{"formula": "BaC2 (CaC2 type, I4/mmm, 6 atoms per cell)", "source": "experimental", "unit cell volume": "137.5 Å³, or 22.92 Å³ per atom"}
{"formula": "Al3P3H10C7NO12F (P-1, Z = 2, 150 K, diffraction)", "source": "experimental", "unit cell volume": "772.3 Å³, or 10.44 Å³ per atom"}
{"formula": "YV2Al20 (CeCr2Al20 type, Fd-3m, 184 atoms per cell)", "source": "experimental", "unit cell volume": "3055 Å³, or 16.60 Å³ per atom"}
{"formula": "GaN (zincblende, F-43m, Z = 4)", "source": "experimental", "unit cell volume": "92.96 Å³, or 11.62 Å³ per atom"}